MACE-MPA-0 (machine-learned potential) gives Ga3Al5PAs7 (space group Pm) a Voigt–Reuss–Hill shear modulus of 35.82 GPa, a polycrystalline Young's modulus (Hill) of 93.27 GPa, a VRH Poisson's ratio of 0.302, a Vickers hardness H<sub>V</sub> from an empirical formula of 5.408 GPa, a longitudinal sound velocity v<sub>l</sub> (polycrystalline) of 5.596 km s⁻¹ and a S-wave velocity of the polycrystalline material of 2.980 km s⁻¹.
r2SCAN+rVV10 predicts that C<sub>5</sub>H<sub>4</sub>CdN<sub>10</sub> (space group P-1, #2) has an energy separation ΔE to the next valence band of 0.03 eV.
r²SCAN gives Sr2Au3In2 (space group Cmcm) an average volume per atom of 26 Å³ per atom.
r2SCAN+rVV10 predicts that PdAg<sub>2</sub>GeSe<sub>4</sub> (space group I-4, #82) has an unscreened free-electron (Drude) plasma energy of 2.65 eV, an energy of the lowest plasmon mode of 14.39 eV, a solar absorptance of an opaque sample of 62 %, a VLT (10 nm film) of 65 %, a hyperbolic window width of 0.00 eV and an average imaginary part of the interband relative permittivity (800–2500 nm) of 14.
r²SCAN predicts that Li<sub>4</sub>IClBr<sub>2</sub> (space group I-4, #82) has a calculated bandgap energy of 5.1 eV.
MACE-MPA-0 (machine-learned potential) predicts that NbSiAs (space group P4/nmm, #129) (-1% biaxial strain in the (110) plane) has an average volume per atom of 16 Å³ per atom. In the lab, unstrained NbSiAs (P4/nmm) shows a volume of 16.04 Å³/atom (diffraction).
r²SCAN gives Pt<sub>4</sub>SrB (space group P6/mmm, #191) a Sr 4d PDOS at E<sub>F</sub> (states/eV/Sr atom) of 0.11, a Pt 5d PDOS at E<sub>F</sub> (states/eV/Pt atom) of 0.50 and a B 2p PDOS at E<sub>F</sub> (states/eV/B atom) of 0.18.
r2SCAN+SOC predicts that HgMg<sub>3</sub>Se<sub>4</sub> (space group P-43m, #215) has a band gap E<sub>g</sub> including spin-orbit coupling (r2SCAN) of 1.76 eV.
r²SCAN gives Ga<sub>4</sub>Pt<sub>2</sub>Ba (space group Immm, #71) an intraband plasma frequency of 5.11 eV, an rms electron group velocity at E<sub>F</sub> of 7.59 ×10⁵ m/s, a ρλ of 15.3 ×10⁻¹⁶ Ω m², a lowest plasma frequency ω<sub>p</sub> of 4.01 eV, a largest principal plasma frequency of 6.50 eV and a resistivity–mean free path product along the best axis of 10.1 ×10⁻¹⁶ Ω m².
r²SCAN gives Ni<sub>6</sub>NbZr (space group Pmm2, #25) a total magnetic moment per atom of 0.0 Bohr magnetons per atom.
r²SCAN gives AlMg<sub>2</sub>CuSe<sub>4</sub> (space group I-42m, #121) an electron Fröhlich coupling constant of 0.435, an electron polaron binding energy of 18 meV, a polaron mass for electrons of 0.20 m_e, a Fröhlich electron-phonon coupling parameter for holes of 1.39, a hole polaron binding energy of 57 meV and an averaged LO-phonon energy E<sub>LO</sub> of 41 meV.
r²SCAN predicts that Y5Sc (space group Cmmm) has a magnetisation μ<sub>0M</sub> of 0.080 T and a spin polarization at the Fermi level of 48 %.